Ra2OIF in C2/m by r2SCAN+rVV10 -> E_form -2.96 eV/atom
RbNa7Co2O6 (rubidium sodium cobalt oxide) in C2/m by DFT-r2SCAN -> net magnetic moment μ 0.00 μB/atom
intermetallic Ba3Au3In8 in C2/m by DFT-r2SCAN -> mean atomic volume 27.2 Å3/atom
Bi2Sn3Sb6 (bismuth tin antimonide) in R3m, at 1 GPa by vdW-DF3-opt1 -> density of states within about 0.4 eV of the Fermi energy 0.399 states/eV per atom
intermetallic Zr2Nb in C2/m by DFT-r2SCAN -> shear elastic modulus 33.6 GPa, Young's modulus 91.2 GPa, ν 0.36, crystal density 7.13 g/cm³, bulk modulus 106 GPa, universal anisotropy 0.11
Mn2MoGe in I4/mmm, double counting: fixed, bands: pbesol, kelvin: 600 by PBEsol+DMFT at 600 K with a fixed double counting -> magnetic-ion contribution to the states at the poorer edge of the DMFT gap (0 if there is no gap or a wide band sets it) 0.00 %
intermetallic LaMgFeAl2 in P4/mmm by DFT-r2SCAN -> E_form -0.20 eV/atom
Ta3GeB2 in P63/mmc by DFT-r2SCAN -> tantalum 5d density of states at the Fermi energy per eV per tantalum atom 0.59, germanium 4s density of states at the Fermi energy per eV per germanium atom 0.013, germanium 4p density of states at the Fermi energy per eV per germanium atom 0.28, boron 2p density of states at the Fermi energy per eV per boron atom 0.084
LiCaGaF6 (lithium calcium gallium fluoride) in P-31c by a hybrid's calculation of manganese's light (HSE06 ΔSCF on r2SCAN+U's structure, scaled to measurement) -> emission energy Eem of Mn²⁺ 2.448 eV
Y4GeO8 in Pnma by DFT-r2SCAN -> wavenumber ν̃ of the most intense IR line 338 cm-1, intensity of the strongest IR band 1705 km/mol, sum of IR intensities 9813 km/mol, max. polar LO freq. 779 cm-1
Ca5MgTe6 (calcium magnesium telluride) in C2/m by r2SCAN+rVV10 -> rms displacement u_rms of Ca along [100] at T = 298 K 0.110 Å, root mean square displacement (RMSD) of Ca along the crystallographic b axis at 298 K 0.109 Å, rms thermal displacement of Ca atoms parallel to c at 298 K 0.110 Å, rms displacement u_rms of Mg along [100] at T = 298 K 0.140 Å, root mean square displacement (RMSD) of Mg along the crystallographic b axis at 298 K 0.139 Å, rms thermal displacement of Mg atoms parallel to c at 298 K 0.141 Å
EuOs4Sb12 (europium osmium antimonide) in Im-3 by r2SCAN+rVV10 -> elastic tensor component C11 218 GPa, elastic tensor component C12 57.4 GPa, elastic tensor component C44 44.3 GPa
La3Pt4Si4 (lanthanum platinum silicide) in Immm by DFT-r2SCAN -> 450 nm reflectance 36 %, 550 nm reflectance 38 %, 633 nm reflectance 47 %, 650 nm reflectance 48 %
Ti2NiPdCu2Ga2 in P-4m2 by DFT-r2SCAN -> Cu 3d electron count per atom (filled states) 9.7, DOS-weighted average of E − EF over occupied Cu 3d states -3.55 eV, Ga 4s electron count per atom (filled states) 1.2, DOS-weighted average of E − EF over occupied Ga 4s states -7.46 eV, Ga 4p electron count per atom (filled states) 2.8, DOS-weighted average of E − EF over occupied Ga 4p states -3.45 eV
Sr3Pd2Cu2Ge4 (strontium palladium copper germanide) in Immm by DFT-r2SCAN -> unscreened Drude plasma frequency ħω_p 3.69 eV, lowest bare plasma energy over all polarisations 2.02 eV, lowest plasmon excitation energy 12.90 eV, localised surface plasmon Q factor (−ε1/ε2) for 633 nm light 0.58, solar absorptance of an opaque sample 46 %
intermetallic BaIn2Sn3 in P6/mmm by DFT-r2SCAN -> barium 5d density of states at the Fermi energy per eV per barium atom 0.39, indium 5s density of states at the Fermi energy per eV per indium atom 0.14, indium 5p density of states at the Fermi energy per eV per indium atom 0.31, tin 5s density of states at the Fermi energy per eV per tin atom 0.11, tin 5p density of states at the Fermi energy per eV per tin atom 0.42